Crystal & Space group & Case & Functional & Remark & Result & experiment \\
\hline
Y$_{3}$Ga$_{2}$ & P4/mbm & - & r²SCAN & - & plasma frequency 2.20 eV; Fermi-surface rms average of v$_{F}$ 2.49 ×10⁵ m/s; product of electrical resistivity ρ and carrier mean free path λ 27.5 ×10⁻¹⁶ Ω m²; plasma frequency along the direction where it is lowest 1.90 eV; plasma frequency along the direction where it is highest 2.70 eV; product of resistivity and electron mean free path along the most favourable axis 19.2 ×10⁻¹⁶ Ω m² & - \\
ScMo$_{5}$ & C2/m & -1.5% isotropic strain within the (001) plane & HSE06 & - & calculated E$_{gap}$ 0.0 eV & - \\
Li2SbF5 & Cm & - & HSE06 & - & calculated E$_{gap}$ 6.5 eV & - \\
zircon-type holmium orthovanadate & - & - & r²SCAN & - & per-axis rms displacement of Ho atoms from equilibrium at 298 K 0.067 angstrom; per-axis rms displacement of V atoms from equilibrium at 298 K 0.065 angstrom; per-axis rms displacement of O atoms from equilibrium at 298 K 0.094 angstrom & - \\
Ag$_{9}$ZnAl$_{2}$ & P4/mmm & - & r²SCAN & - & volume per atom 17 Å3/atom & - \\
Y$_{2}$CoCrO$_{6}$ & P2$_{1}$/c & - & r2SCAN+U & - & volume per atom 11 Å3/atom & - \\
TaV$_{2}$W$_{3}$ & P4/mmm & - & r²SCAN & - & occupation n_5d per Ta atom 4.0; DOS-weighted average of E − E$_{F}$ over occupied Ta 5d states -2.29 eV; occupation n_3d per V atom 3.9; DOS-weighted average of E − E$_{F}$ over occupied V 3d states -1.56 eV; occupation n_5d per W atom 5.0; DOS-weighted average of E − E$_{F}$ over occupied W 5d states -2.13 eV & - \\
wurtzite GaN & P63mc & Mo on Ga's site & HSE06 & further charges may be stable & E(+3/+2) - E$_{VBM}$ 0.92 eV; E$_{CBM}$ - E(+3/+2) 2.27 eV; E(+2/+1) - E$_{VBM}$ 1.31 eV; E$_{CBM}$ - E(+2/+1) 1.89 eV & - \\
Mg$_{4}$In$_{4}$SiTe$_{12}$ & C2 & - & r2SCAN+rVV10 & - & volume per atom 35 Å3/atom & - \\
CaCu & R-3m & - & vdW-DF2 & - & formation energy from the elements -0.2 eV atom⁻¹ & - \\
C9H10ClF2NPd & P-1 & - & r2SCAN+rVV10 & - & V$_{zz}$(N) -4.93 ×10²¹ V/m²; EFG asymmetry parameter η at the N site 0.07; abs(C$_{Q}$) for N 2.43 MHz; highest ν$_{NQR}$(N) 1.87 MHz; V$_{zz}$(Cl) -11.0 ×10²¹ V/m²; EFG asymmetry parameter η at the Cl site 0.87 & - \\
Y$_{2}$O$_{3}$ glass & - & interstitial Cu (Cu$_{\mathrm{i}}$), mean across sites & r²SCAN & the same calculation in HSE06 failed its lab check; a learned potential made the glass & E(+3/+2) - E$_{VBM}$ 0.12 eV; E(+2/+1) - E$_{VBM}$ 1.03 eV; E(+1/0) - E$_{VBM}$ 3.54 eV; E(0/-1) - E$_{VBM}$ 2.94 eV; E(+1/-1) - E$_{VBM}$ 3.24 eV & - \\
scandium monosulfide & P6$_{3}$/mmc & - & r²SCAN & - & volume per atom 18 Å3/atom & ScS (Fm-3m): volume 17.23 Å³/atom (diffraction) \\
manganese bismuth telluride & R$\bar{3}$m & - & r2SCAN+rVV10 & in its own antiferromagnetic order & magnetic moment per atom 0.0 Bohr magnetons per atom & - \\
Ag$_{x}$Cu$_{1-x}$GaO$_{2}$ (x = 0.733) & R$\bar{3}$m & randomly mixed alloy & r²SCAN & - & mixing enthalpy 10.3 meV/atom; alloy interaction parameter 0.210 eV per shared site; crystal density 7.03 g/cc; excess volume over the linear Vegard interpolation between end members 0.0 % & - \\
LaRuIn & C2/m & - & r²SCAN & - & formation energy from the elements -0.5 eV atom⁻¹ & - \\
SrCu$_{3}$Ge$_{4}$O$_{12}$ & Im$\bar{3}$ & - & HSEsol & - & maximum local spin moment 0.724 μB & - \\
Ba3CaFe2O9 & P63/mmc & - & r2SCAN+U shifted to the HSE06 gap & - & long-wavelength refractive index 2.33; clamped-ion dielectric permittivity ε(∞) 5.43; refractive index at 589 nm 2.52; long-wavelength birefringence 0.096; double refraction for 589 nm light 0.141; V$_{d}$ 7.5 & - \\
thallium carbonate & C2/m & - & r2SCAN+rVV10 & - & calculated E$_{gap}$ 3.0 eV & - \\
Pt$_{4}$Ge$_{3}$Si & Pm & - & r²SCAN & - & V$_{zz}$(Si) -3.20 ×10²¹ V/m²; EFG asymmetry parameter η at the Si site 0.96 & - \\
BaLaMgRuO$_{6}$ & I$\bar{4}$ & - & r²SCAN & - & maximum magnetic moment on an individual atom 1.54 μB; net magnetization 0.00 T; magnetic energy difference ΔE = E$_{other}$ − E$_{FM}$ (lowest-energy other order) -32 meV per magnetic atom & - \\
ZrTaMn$_{2}$Ir$_{2}$Al$_{2}$ & P$\bar{4}$m2 & - & r²SCAN & - & size of the spin moment per manganese atom with spin-orbit interaction included 3.54 μB & - \\
single-layer molybdenum disulfide/graphite interface & - & - & r2SCAN+rVV10 & - & ideal work of separation (unrelaxed) 0.337 J m-2; monolayer–substrate separation 3.39 angstrom; contact work function 4.32 eV; VL shift on addition of the two-dimensional layer 0.271 eV & - \\
Fe8Co2Ga & C2/m & - & r²SCAN & - & magnetic moment per atom 2.3 Bohr magnetons per atom & - \\
CaFe6Ga6 & Immm & - & r²SCAN & - & Ca 3d partial density of states at the Fermi level per eV per Ca atom 0.42; Fe 3d partial density of states at the Fermi level per eV per Fe atom 0.73; Ga 4s partial density of states at the Fermi level per eV per Ga atom 0.031; Ga 4p partial density of states at the Fermi level per eV per Ga atom 0.28 & - \\
TaIrSe$_{4}$ & Cm & - & r2SCAN+rVV10 shifted to the HSE06 gap & - & calculated energy difference ΔE (absorption onset minus band gap) 0.19 eV; energy at which direct absorption first reaches 10 per micrometre 1.28 eV; α$_{direct}$ at λ = 589 nm 12 per μm; photovoltaic efficiency limit of a 0.5 μm film from direct optical transitions 24.0 % & - \\
FrLiMnS$_{2}$ & I$\bar{4}$m2 & - & r2SCAN+rVV10 & - & formation energy from the elements -1.4 eV atom⁻¹ & - \\
PbO & Pmn21 & - & HSE06 & - & calculated minimum direct band gap 2.85 eV; calculated band gap including spin-orbit coupling 2.38 eV; calculated smallest direct gap including spin–orbit coupling (SOC) 2.64 eV & PbO (P4/nmm): smallest direct gap 2.84 eV (300 K, optical absorption); PbO (tetragonal alpha-PbO, P4/nmm): band gap 1.9 eV (optical measurement) \\
Ti$_{3}$BiTe & P2$_{1}$/m & - & r²SCAN & - & density of states at the Fermi level 0.58 per eV per atom & - \\
C$_{5}$H$_{6}$F$_{6}$O$_{2}$ & P1 & - & r2SCAN+rVV10 & - & hole mass along the b-axis 3.6 m_0 & - \\
KNa2UF6 & R3 & - & r2SCAN+U & - & m$_{n}$* parallel to the (001) plane 0.66 m_0; conduction-band effective mass along c 0.55 m_0 & - \\
HfNbCN & R3m & - & HSE06 & - & electronic density of states near the Fermi level (within about 0.2 eV) 0.280 states/eV per atom; average electron speed at the Fermi level 7.619 10⁵ m/s & - \\